| Element | Electron affinity (eV) |
|---|---|
| Te | 1.97 |
| I | 3.06 |
| Xe | unbound |
| Cs | 0.47 |
| Ba | 0.14 |
| La | 0.56 |
| Ce | 0.60 |
| Pr | 0.11 |
| Nd | 0.097 |
| Eu | 0.12 |